Simulation summary

Within DFT-HSE06, orthorhombic CuZn3Ga in Cmcm (remark: doubtful: it includes the strain energy of another functional's geometry) is found to have a ΔEf of 0.0 eV atom⁻¹.
Within r2SCAN+D3(BJ), 1T-titanium disulfide is found to have a density of 3.254 g/cm³, an avg. NN distance rNN of 2.415 Å, a length of lattice vector a of 3.403 Å, a c of 5.697 Å and a mean Ti–neighbor distance (6 nearest neighbors) of 2.415 Å. In experiments on TiS2 (P-3m1), the density is 3.28 g/cm³ and a = 3.408, c = 5.699 Å (hexagonal layered, powder).
RuNbO4 in I41md was studied in DFT-r2SCAN, where its ⟨ωph⟩ equals 382 cm-1, its Debye temperature θD from the average phonon frequency equals 733 K, its largest phonon band gap equals 51 cm-1, its zero-point vibrational energy (ZPVE) equals 71.1 meV/atom and its isochoric specific heat capacity (298 K) equals 0.432 J g⁻¹ K⁻¹.
Within r2SCAN+U, orthorhombic SrCr10O15 in Cmce is found to have a C44 of 106 GPa, a C55 of 84.4 GPa and a C66 of 78.4 GPa.
Within DFT-r2SCAN, tetragonal Bi2CrO6 in P4_2/mnm is found to have a 6s-projected local density of states at the Fermi level per eV per bismuth atom of 0.12, a 6p-projected local density of states at the Fermi level per eV per bismuth atom of 0.008, a 3d-projected local density of states at the Fermi level per eV per chromium atom of 0.12 and a 2p-projected local density of states at the Fermi level per eV per oxygen atom of 0.091.
Within DFT-r2SCAN, Ba2SnGe in Amm2 is found to have a frequency of the lowest Γ-point optical mode (negative values denote imaginary frequencies) of 66.39 cm-1.
Neutral magnesium on the ruthenium site in orthorhombic MgRuAs in Pnma (periodic cell with 24 atoms) was studied in rev-vdW-DF2, where its electronic density of states near the Fermi level (within about 0.4 eV) equals 0.417 states/eV per atom.
Within DFT-r2SCAN, B1 zirconium carbide is found to have a density of 6.55 g/cm³, an energy relative to competing phases of -64 meV/atom, an E_coh per atom of 7.65 eV atom⁻¹ and a DOS(EF) of 0.13 per eV per atom. In experiments on it, the density is 6730 kg/m³ and the cohesive energy is 7.79 eV per atom (NaCl type).
orthorhombic Ag3SbSe4 in Pmn2_1 was studied in r2SCAN+rVV10, where its density equals 6.06 g/cm³.
Within r2SCAN with HSE06 band edges, interstitial Cl in UO2Cl2 in Pnma (in equilibrium with the phases into which the crystal would decompose) (remark: further charges may be stable) is found to have a midgap formation energy of 2.00 eV.
double perovskite Ba2ScNbO6 in Fm-3m was studied in DFT-PBEsol, where its calculated minimum direct band gap equals 2.737 eV.
orthorhombic Ra2AmMoO6 in Fmmm was studied in DFT-HSE06, where its calculated smallest direct band-gap energy Eg,dir equals 1.19 eV.